Computed values

Calculations on orthorhombic Ba1 Ga1 Na1 S3 [Pnma] with an estimate of Ce³⁺'s light (r2SCAN+U ΔSCF and a learned potential's force constants) yield an estimated Stokes shift for trivalent cerium of 0.27 eV and an estimated PL linewidth of each Ce(III) doublet component at T = 300 K of 202 meV.

With an estimate of Ce³⁺'s light (PBEsol ΔSCF and a learned potential's force constants), we obtain for tetragonal Gd1 Li1 O1 Se1 [P4/nmm] an estimated Stokes shift for trivalent cerium of 0.23 eV and an estimated PL linewidth of each Ce(III) doublet component at T = 300 K of 200 meV.

With an estimate of Ce³⁺'s light (PBEsol ΔSCF and a learned potential's force constants), we obtain for cubic Cs2 I6 La1 Na1 [Fm3̄m] an estimated Stokes shift for trivalent cerium of 0.12 eV and an estimated PL linewidth of each Ce(III) doublet component at T = 300 K of 135 meV.

Calculations on fresnoite (Ba₂TiSi₂O₈) with an estimate of Ce³⁺'s light (r2SCAN+U ΔSCF and a learned potential's force constants) yield an estimated Stokes shift for trivalent cerium of 0.40 eV and an estimated PL linewidth of each Ce(III) doublet component at T = 300 K of 262 meV.